Calculated properties

C₄H₈N₂S₂ [No. 15] by PET-MAD-S 1.6+D3(BJ) (machine-learned potential) => average volume per atom 9.3 Å^3/atom; vs experiment: volume 9.57 Å³/atom (273 K, diffraction)
iron carbide (Fe₃C) [No. 182], (112̄1)-oriented surface by r2SCAN => electron work function 4.83 eV
Ra3PbO [P63/mmc], temperature: 300, doping: 18 by r2SCAN => Fermi surface complexity factor at an electron concentration of 10¹⁸ cm⁻³ and 300 K 1.8, n-type power factor anisotropy at 300 K (best-axis peak over worst-axis value at the same doping) 2.8, p-type Fermi surface complexity factor N_v*K* (10¹⁸ cm⁻³, 300 K) 1.7, p-type PF_best/PF_worst at 300 K and the optimal doping for the best axis 3.7, two-signed thermopower at 300 K -72 μV/K
MnZnMgF₆ [No. 163] by r²SCAN+U => hole effective mass m_h* in the (001) plane 39 m₀